Q: What unit-cell volume has been measured for BeAl2O4 (Pnma, Z = 4, 298 K, diffraction)?
A: 227 Å³.

Task: give the experimental result for Er2Be2SiO7 (tetragonal, P-421m, Z = 2, 300 K, x-ray diffraction).
Answer: unit-cell volume 250 Å³

Q: What unit-cell volume has been measured for PrAs (NaCl type, Fm-3m, 8 atoms per cell)?
A: 217 Å³.

Task: give the experimental result for La2O3 (P-3m1, Z = 1, powder X-ray diffraction).
Answer: unit-cell volume 82 Å³

Q: What unit-cell volume has been measured for ThMn2Si2 (I4/mmm, Z = 2, diffraction)?
A: 167 Å³.

Task: give the experimental result for Ag2GeS3 (Cmc21, Z = 4, powder XRD refinement).
Answer: unit-cell volume 529 Å³

Q: What unit-cell volume has been measured for FeTiO3 (LiNbO3-type, R3c, hexagonal axes, Z = 6, natural grains in shocked meteorite, electron diffraction)?
A: 312 Å³.

Task: give the experimental result for Ge3N4 (P63/m, Z = 2, powder).
Answer: unit-cell volume 172 Å³

Q: What unit-cell volume has been measured for YbB12 (Fm-3m, 52 atoms per cell, 200 K, diffraction)?
A: 415 Å³.

Q: What unit-cell volume has been measured for TiTe (P63/mmc, Z = 2, diffraction)?
A: 81 Å³.

Task: give the experimental result for KEuS2 (R-3m, hexagonal axes, Z = 3).
Answer: unit-cell volume 317 Å³

Q: What unit-cell volume has been measured for SrWO4 (scheelite, I41/a, Z = 4)?
A: 349 Å³.